With PBEsol, we obtain for CdO (space group Pm-3m) (at 3 GPa) an atomic volume of 11.9 Å³ per atom. Measurements on CdO (Fm-3m) at ambient pressure find a volume of 12.95 Å³/atom (diffraction).
Calculations on CsAgCeBr5 (cesium silver cerium bromide) (space group No. 15) with r2SCAN+U yield an atomic volume of 40.4 Å³ per atom.
With r2SCAN, we obtain for Y2Au2In3 (space group C2/m) an atomic volume of 23.2 Å³ per atom.
Calculations on RhPdAs (space group F-43m) with r2SCAN yield an atomic volume of 16.0 Å³ per atom.
Calculations on C26H24CuN6O6 (space group No. 2) with r2SCAN+rVV10 yield an atomic volume of 9.5 Å³ per atom.
With PBEsol, we obtain for Nb8Ti (space group I4/mmm) an atomic volume of 17.4 Å³ per atom.
Calculations on Mo2GdSiC (space group No. 63) with r2SCAN yield an atomic volume of 16.3 Å³ per atom.
Calculations on YWN3 (yttrium tungsten nitride) (space group No. 63) with r2SCAN yield an atomic volume of 13.6 Å³ per atom.
With r2SCAN+rVV10, we obtain for Hf3TeSe2 (space group No. 189) an atomic volume of 20.5 Å³ per atom.
Calculations on ordered Cd0.6Hg0.4Te (space group No. 119) with PBEsol yield an atomic volume of 34.3 Å³ per atom.
With r2SCAN, we obtain for LaCuGe3 (space group P2/m) an atomic volume of 20.1 Å³ per atom.
With r2SCAN, we obtain for NaRbAsH (space group No. 156) an atomic volume of 26.6 Å³ per atom.
Calculations on SnZnCu2S2Te2 (space group No. 42) (at 4 GPa) with r2SCAN yield an atomic volume of 22.7 Å³ per atom.
With r2SCAN, we obtain for a random mixed crystal of W0.75Au0.25 (space group No. 229) an atomic volume of 16.3 Å³ per atom.
With r2SCAN, we obtain for Pd6AgZn5 (space group Immm) an atomic volume of 14.3 Å³ per atom.
Calculations on the Sc-Hf-Ir compound Sc3HfIr2 (space group No. 26) with r2SCAN yield an atomic volume of 19.8 Å³ per atom.